Calculated properties

compound	space group	case	functional	result	expt.
LiLaO	P4/nmm	-	vdW-DF3-opt2	magnetic moment 0.00 Bohr magnetons per atom	-
tetragonal LaNi₂Si₂	I4/mmm	-	DFT-PBEsol	density 6.538 g/cm3; nearest-neighbor distance averaged over all atoms 2.487 Å; unit-cell edge length a 4.071 Å; lattice parameter c 9.577 Å; mean Ni-site bond distance (CN = 4) 2.322 Å	a = 4.111, c = 9.69 Å (BaAl4 type)
trigonal La₂U₂O₉	P-3m1	-	the learned potential PET-OMATPES, at its own relaxed structure and not DFT's	V_0 (MLIP-relaxed structure) 13.91 Å3/atom; formation energy ΔE_f with structures relaxed and evaluated by a machine-learned interatomic potential -3.530 eV/atom; ML-potential decomposition energy (negative if stable, all structures relaxed with the same potential) 32 meV atom⁻¹	-
purple plague (AuAl2)	Fm-3m	-	DFT-PBEsol	intrinsic resistivity at 300 K 5.8 μΩ·cm	resistivity = 8 μΩ cm (295 K, quoted from Jan et al.)
cubic K₂Se (potassium selenide)	Fm-3m	in the K₂Te lattice	GW (G₀W₀@PBE)	computed band gap 3.26 eV	-
hexagonal vanadium diboride	-	-	DFT-r2SCAN	phonon-limited basal-plane resistivity at 300 K 9.333 μΩ·cm; c-axis electron-phonon resistivity at 300 K 6.522 μΩ·cm; e-ph coupling constant 0.319; electron mean free path (EMFP) at 300 K 9.440 nm	resistivity = 13 μΩ cm (295 K, handbook value)
La2C2S	C2/m	-	DFT-PBEsol	computed band gap 0.00 eV	-
monoclinic LiCuSc₂S₄	P2/m	-	DFT-r2SCAN	magnetic moment 0.00 Bohr magnetons per atom	-
Rb2NiF5	P4/mmm	double counting: following, kelvin: 600	PBEsol+DMFT at 600 K with no U on the anions, paramagnetic	energy gap from paramagnetic DMFT 0.0 eV; m*/m_band (DMFT) 4.5; Sommerfeld coefficient γ per formula unit from DMFT 8.0 mJ/(mol K²); largest long-time local moment (z component, paramagnetic DMFT) 0.8 Bohr magnetons; largest instantaneous local magnetic moment along one axis from DMFT 1.33 Bohr magnetons	-
orthorhombic AuTaS₃	Cmcm	-	DFT-r2SCAN	ΔH_f -0.73 eV/atom	-
trigonal WMoC	P3m1	-	DFT-r2SCAN	density of electronic states g(E) within roughly 0.2 eV on either side of the Fermi level 0.466 states/eV per atom; ⟨v_F⟩ 6.581 10⁵ m/s; Hill-averaged shear modulus G_H 161.2 GPa; modulus of elasticity (Hill average) 412.0 GPa; c11 523.1 GPa; c12 148.7 GPa	-
trigonal Ce₂UO₆	P-3m1	-	DFT-r2SCAN	density 8.35 g/cm3; ΔE vs. competing phases -9 meV atom⁻¹; cohesion energy 7.14 eV/atom; N(E_F) 0.66 per eV per atom	-
rhombohedral RbGa₇	R-3m	-	r²SCAN+rVV10	volume per atom 22.1 Å3/atom	volume = 22.46 Å³/atom (diffraction)
ScAgSe2	P-3m1	+1.5% biaxial strain in the (0001) plane	DFT-PBEsol	minimum optical phonon frequency ω_min at the Γ point (imaginary modes negative) 58.74 cm⁻¹; lattice thermal conductivity (κ_xx + κ_yy + κ_zz)/3 at 300 K 1.075 W m-1 K-1; κ_lat ⊥ c at 300 K 1.209 W m-1 K-1; phonon thermal conductivity along the c-axis at 300 K 0.805 W m-1 K-1; isotopically pure lattice thermal conductivity κ_pure at 300 K, averaged over x, y and z 1.076 W m-1 K-1	-
orthorhombic Al₃BO₆	Pmn2₁	-	r²SCAN+U	density 3.73 g/cm3	-
WNbAlC	P-6m2	-	DFT-PBEsol	minimum optical phonon frequency ω_min at the Γ point (imaginary modes negative) 67.38 cm⁻¹; phonon-limited basal-plane resistivity at 300 K 15.31 μΩ·cm; c-axis electron-phonon resistivity at 300 K 47.39 μΩ·cm; e-ph coupling constant 0.359; electron mean free path (EMFP) at 300 K 7.790 nm	-
zinc-blende BeS	F-43m	at 6 GPa	GW (G₀W₀@PBE)	computed band gap 4.28 eV	BeS (F-43m) at ambient pressure: band gap = 5.5 eV
monoclinic TaWSi₄	C2/m	-	DFT-PBEsol	computed band gap 0.00 eV	-
hcp silver	-	+2% [1-100] uniaxial strain	CHGNet 0.3.0 (machine-learned potential)	volume per atom 18.1 Å3/atom	unstrained Ag (P63/mmc): volume = 17.81 Å³/atom (diffraction)
tetragonal Mg₃Pd₁₃Sb₂	I4/mmm	-	DFT-r2SCAN	density 9.45 g/cm3; ΔE vs. competing phases 73 meV atom⁻¹; cohesion energy 3.96 eV/atom; N(E_F) 0.33 per eV per atom	-
Ti5Be2B4	Immm	-	DFT-r2SCAN	ΔH_f -0.66 eV/atom	-
cesium silver antimony chloride double perovskite	-	-	WC	computed band gap 1.11 eV	-
BaReO3Cl3	P21	-	r²SCAN+rVV10	density 4.55 g/cm3; cohesion energy 4.88 eV/atom	-
tetragonal Sr₂MgMn₂Sb₂O₂	I4/mmm	double counting: following, kelvin: 600	PBEsol+DMFT at 600 K, paramagnetic	paramagnetic DFT+DMFT gap 1.0 eV; largest long-time local moment (z component, paramagnetic DMFT) 4.6 Bohr magnetons; largest instantaneous local magnetic moment along one axis from DMFT 4.66 Bohr magnetons	-